According to DFT (PBEsol), LaIn₃ in Pm-3m (+4.5% uniaxial strain along [110]) has an electron-phonon resistivity at 300 K of 17.2 μΩ-cm. In the lab, unstrained LaIn3 (AuCu3 type, Pm-3m) shows a resistivity of 15.7 μΩ cm (single crystal, 300 K, four-probe dc). According to DFT (PBEsol), ScCu2Si2 in I4/mmm has an electron-phonon resistivity at 300 K of 9.8 μΩ-cm. At the DFT (PBEsol) level, hexagonal close-packed zirconium (-1% biaxial strain in the (0001) plane) shows an electron-phonon resistivity at 300 K of 52.2 μΩ-cm. Measurements on unstrained Zr (hcp, P63/mmc) find a resistivity of 40 μΩ cm (293 K). According to DFT (r2SCAN), TaMoTc₂ in Fm-3m has an electron-phonon resistivity at 300 K of 26.6 μΩ-cm. According to DFT (PBEsol), LiNiAl5 in P4/mmm has an electron-phonon resistivity at 300 K of 10.5 μΩ-cm. At the DFT (r2SCAN) level, lutetium (Lu) in P6₃/mmc (+3% biaxial strain in the (0001) plane) shows an electron-phonon resistivity at 300 K of 45.8 μΩ-cm. When unstrained Lu (hcp, P63/mmc) is measured, the resistivity is 60 μΩ cm (298 K). According to DFT (PBEsol), Sc3SnC in Pm-3m has an electron-phonon resistivity at 300 K of 23.1 μΩ-cm. According to DFT (PBEsol), rock-salt scandium arsenide has an electron-phonon resistivity at 300 K of 14.1 μΩ-cm. Experimentally, ScAs (Fm-3m) has a resistivity of 219 μΩ cm (powder, 300 K, four-lead). According to DFT (r2SCAN), Zr₂PdSb₃ in P-4m2 has an electron-phonon resistivity at 300 K of 40.4 μΩ-cm. According to DFT (PBEsol), La2PI2 in P-3m1 has an electron-phonon resistivity at 300 K of 41.6 μΩ-cm. At the DFT (PBEsol) level, hcp silver in P6₃/mmc (+0.5% biaxial strain in the (0001) plane) shows an electron-phonon resistivity at 300 K of 2.1 μΩ-cm. Experimentally, unstrained Ag (Fm-3m) has a resistivity of 1.6 μΩ cm (bulk). At the DFT (PBEsol) level, HfV₂NbN₄ in P-6m2 (remark: doubtful) shows an electron-phonon resistivity at 300 K of 27.2 μΩ-cm. According to DFT (r2SCAN), hexagonal titanium diboride has an electron-phonon resistivity at 300 K of 6.9 μΩ-cm. In experiments on it, the resistivity is 7 μΩ cm. At the DFT (PBEsol) level, rock-salt lanthanum monotelluride (remark: doubtful) shows an electron-phonon resistivity at 300 K of 24.1 μΩ-cm. Measurements on it find a resistivity of 50 μΩ cm (NaCl type). At the DFT (r2SCAN) level, zirconium nitride (ZrN) in Fm-3m (on the lattice of ZrC) shows an electron-phonon resistivity at 300 K of 22.8 μΩ-cm. When unstrained ZrN (NaCl type, Fm-3m) is measured, the resistivity is 13.6 μΩ cm (298 K). At the DFT (r2SCAN) level, BaZnGaSn₂ in I4mm shows an electron-phonon resistivity at 300 K of 14.5 μΩ-cm. At the DFT (PBEsol) level, B2 cobalt aluminide (+1.6% biaxial strain in the (001) plane, other dimensions held) shows an electron-phonon resistivity at 300 K of 4.3 μΩ-cm. When unstrained CoAl (Pm-3m) is measured, the resistivity is 14 μΩ cm (295 K). According to DFT (PBEsol), TaZrC2 in P-4m2 has an electron-phonon resistivity at 300 K of 17.5 μΩ-cm. At the DFT (PBEsol) level, B20-type rhodium germanide shows an electron-phonon resistivity at 300 K of 65.5 μΩ-cm. When RhGe (P213) is measured, the resistivity is 150 μΩ cm (300 K). At the DFT (PBEsol) level, BaYAu2Si2 in P-3m1 shows an electron-phonon resistivity at 300 K of 72.8 μΩ-cm. At the DFT (r2SCAN) level, Zr₂PTe₂ in P-3m1 shows an electron-phonon resistivity at 300 K of 53.9 μΩ-cm. According to DFT (r2SCAN), ZrGeSi in Cmcm has an electron-phonon resistivity at 300 K of 20.5 μΩ-cm. At the DFT (r2SCAN) level, hafnium carbide (HfC) in Fm-3m (on the lattice of TaC) shows an electron-phonon resistivity at 300 K of 9.0 μΩ-cm. In experiments on unstrained HfC (rock salt, Fm-3m), the resistivity is 45 μΩ cm. At the DFT (r2SCAN) level, La₃Mg₂Be₂Si₄ in Pmmm shows an electron-phonon resistivity at 300 K of 52.1 μΩ-cm.